Q: What does r2SCAN with spin–orbit coupling give for BiIrBr6 in C2?
A: The spin splitting ΔEVB is 370 meV and the spin-orbit-induced spin splitting in the conduction band is 140 meV.

Q: What does PET-MAD-S 1.6+D3(BJ) (machine-learned potential) give for monoclinic C₂₈H₁₆N₂ in C2/c, No. 15 (at a pressure of 3 GPa)?
A: The lowest ω_opt(Γ) (< 0 if imaginary) is 18.28 1/cm.

Task: estimate the DFT (r2SCAN) result for orthorhombic Ge2 Ni4 Sc3 Si2 in Immm, No. 71.
Answer: real part of the dielectric constant at a wavelength of 633 nm 6.8 and Im(ε) at 633 nm 20

Q: What does revTPSS give for C14 YOs₂?
A: The ΔEf is -0.23 eV atom⁻¹.
Experiment gives it a formation enthalpy of -74.4 kJ/mol (powder, direct synthesis calorimetry at 1473 K).

Task: estimate the DFT (r2SCAN) result for tetragonal Co3 Mn1 in I4/mmm, No. 139.
Answer: real part of the dielectric constant at a wavelength of 633 nm -7.0 and Im(ε) at 633 nm 22

Q: What does PET-OMat-S (machine-learned potential) give for tetragonal Co1 Mo1 Ni2 in P4/mmm, No. 123?
A: The elastic stiffness constant C44 is 122.0 GPa, the highest zone-center phonon frequency of the computed cell is 241.2 1/cm, the νH is 0.320, the vL (polycrystal) is 6.080 km s⁻¹, the speed of sound (shear waves, polycrystal) is 3.127 km s⁻¹ and the ΘD (elastic) is 458.5 K.

Task: estimate the r2SCAN+rVV10 result for monoclinic Nb1 Ru1 Te2 in P2₁/c, No. 14.
Answer: average volume per atom 23.9 Å³/atom

Q: What does r2SCAN+U shifted to the HSE06 gap give for triclinic Bi1 Cr1 Ni1 O5 in P1̄, No. 2?
A: The calculated excess of the optical onset over the energy gap is 0.11 eV, the direct absorption onset at α = 10 μm⁻¹ is 3.53 eV, the α at 589 nm (direct transitions only) is 1.0 per μm and the ideal solar cell efficiency for a 0.5 μm thick absorber with direct absorption only is 17.1 %.

Task: estimate the SCAN+rVV10 result for rhombohedral Co7 Fe1 Sn1 Ta3 in R3m, No. 160.
Answer: net magnetization 0.85 Bohr magnetons per atom

Task: estimate the MS-B86bl result for orthorhombic ordered LaP₀.₈As₀.₂ in Immm, No. 71.
Answer: calculated energy gap 0.00 eV

Task: estimate the hybrid DFT (HSE06) result for tetragonal ordered InAs₀.₂Sb₀.₈ in I4̄m2, No. 119.
Answer: calculated energy gap 0.15 eV

Q: What does DFT (r2SCAN) give for a neutral Y vacancy (next to 1 Ga and 7 Zn) in rhombohedral Ga1 Y4 Zn3 in R3̄m, No. 166 (32-atom cell, μi = μi(pure element))?
A: The ΔEf is 2.42 eV.

Q: What does hybrid DFT (HSE06) give for monoclinic In2 O7 Ti2 in C2/m, No. 12?
A: The calculated minimum direct band gap is 4.86 eV and the calculated SOC-corrected band gap is 4.86 eV.

Q: What does hybrid DFT (HSE06) give for the (110) surface of WMo2O6 in P42/mnm (ending in O over 2 O, from the bulk band edges)?
A: The CBM depth below vacuum is 4.70 eV.

Q: What does r2SCAN+rVV10 give for BaPtBi in P-6m2?
A: The spectral extent of optical hyperbolicity is 0.00 eV and the ⟨ε2^inter⟩ (800–2500 nm) is 10.

Task: estimate the DFT (r2SCAN) result for rhombohedral As1 Cu1 O3 in R3̄, No. 148.
Answer: g(EF) 0.089 per eV per atom